hexagonal Th7Co3 in P63mc, hexagonal | DFT-r2SCAN | theoretical Eg^SOC: 0.00 eV; vs observed: band gap 0 eV (a metal, no gap)
WNi8Ir2 in P-1 | DFT-r2SCAN | theoretical Eg^SOC: 0.00 eV
rhombohedral Cu7InAl6O14 in R-3, rhombohedral | DFT-HSE06 | theoretical Eg^SOC: 3.20 eV
SnNb3O6 in P63/mcm | DFT-HSE06 | theoretical Eg^SOC: 0.00 eV
BaSn0.2Zr0.8(PO4)2 in C2/m, monoclinic, random alloy | DFT-HSE06 | theoretical Eg^SOC: 6.24 eV | theoretical Eg (direct): 6.28 eV | theoretical bowing parameter b of the energy gap: -0.67 eV
MnAu8Ga2 in C2/m | DFT-r2SCAN | theoretical Eg^SOC: 0.00 eV
MgGe0.25Ti0.75O3 in R-3, rhombohedral, random alloy | DFT-HSE06 | theoretical Eg^SOC: 5.24 eV
tetragonal RuCuSn4 in I4/mcm, tetragonal | DFT-r2SCAN | theoretical Eg^SOC: 0.00 eV